[PET-OMAD-S (machine-learned potential)] ordered Y₂Si₁.₅Ge₁.₅ (space group Cm): ΔH_f = -0.81 eV/atom
[r²SCAN] wurtzite GaN (space group P63mc), As on N's site next to Li on Ga's site (remark: As_N–Li_Ga can rearrange into a lower defect): minimum computed energy of the pair at 3.23 Å relative to the pair at its shortest separation (total charge -2) = 0.26 eV, minimum computed energy of the pair at 3.73 Å relative to the pair at its shortest separation (total charge -2) = 0.41 eV, minimum computed energy of the pair at 3.74 Å relative to the pair at its shortest separation (total charge -2) = 0.42 eV, minimum computed energy of the pair at 4.54 Å relative to the pair at its shortest separation (total charge -2) = 0.39 eV
[HSE] olivine Mn₂GeS₄: calculated E_g (direct) = 2.20 eV
[r²SCAN + SOC] C4H7InO5 (space group Cmcm), electrons: Seebeck coefficient S at T = 600 K and doping concentration 1e+18 cm⁻³ = -557 uV/K, Seebeck coefficient S at T = 600 K and doping concentration 1e+19 cm⁻³ = -360 uV/K, Seebeck coefficient S at T = 600 K and doping concentration 1e+20 cm⁻³ = -174 uV/K, Seebeck coefficient S at T = 600 K and doping concentration 1e+21 cm⁻³ = -47 uV/K
[r²SCAN+rVV10] Bi₄RhNiLa₂ (space group P4̄m2): orbital-resolved DOS at E_F for La 5d (eV⁻¹ per La atom) = 0.62, orbital-resolved DOS at E_F for La 4f (eV⁻¹ per La atom) = 0.10, orbital-resolved DOS at E_F for Ni 3d (eV⁻¹ per Ni atom) = 1.13, orbital-resolved DOS at E_F for Rh 4d (eV⁻¹ per Rh atom) = 1.10, orbital-resolved DOS at E_F for Bi 6s (eV⁻¹ per Bi atom) = 0.026, orbital-resolved DOS at E_F for Bi 6p (eV⁻¹ per Bi atom) = 0.47
[r²SCAN] CuPu₂Si₂ (space group C2/m): Si 3p PDOS per atom integrated over occupied states = 2.7, occupied Si 3p band center relative to the Fermi level = -2.71 eV
[r²SCAN+rVV10] Ag₂NaCsSe₂ (space group P3̄m1): electron DOS effective mass = 0.13 m_0, effective DOS N_c (T = 300 K) = 1.1e+18 per cm³, energy separation to the next conduction band = 0.83 eV, hole mass = 0.47 m_0, DOS effective mass m*_DOS (holes) = 1.2 m_0, N_v at 300 K = 3.2e+19 per cm³
[r²SCAN] Na (elemental sodium) (space group P6₃/mmc): ħω_p (intraband, unscreened) = 6.10 eV, lowest plasmon energy ħω_pl = 5.98 eV, plasmonic figure of merit −ε′/ε″ at 633 nm = 15, solar energy absorption of an opaque layer = 4 %, daylight transmission at 10 nm thickness = 81 %, hyperbolic spectral bandwidth Δ(ħω) = 0.00 eV; vs observed: Na (Im-3m): plasma energy 5.7 eV (by fitting optical data)
[r²SCAN] Zn₂GeSiN₄ (space group I4̄): ordinary index of refraction n_o (E ⊥ c) = 2.277, refractive index for polarisation parallel to the c-axis = 2.268
[r²SCAN] Ru₂La₅ (space group C2/c), neutral La vacancy defect, Wyckoff position 8f (0.21, 0.07, 0.33), in the La-rich limit: formation energy of the unrelaxed defect = 2.60 eV, Δμ_tot = 0.0 μB
[r²SCAN+rVV10] melt-quenched amorphous Ta₀.₈Ti₀.₂O₂.₄ (remark: a learned potential made the glass): harmonic c_V at 100 K = 0.137 J/(g K), harmonic c_V at 150 K = 0.203 J/(g K), harmonic c_V at 200 K = 0.254 J/(g K), harmonic c_V at 250 K = 0.294 J/(g K), harmonic c_V at 300 K = 0.323 J/(g K), harmonic c_V at 400 K = 0.363 J/(g K)
[PET-OMAD-S (machine-learned potential)] SnIn₂Au₂Sb (space group R3m) (remark: without LO-TO splitting): highest optical phonon frequency at Γ = 128 cm⁻¹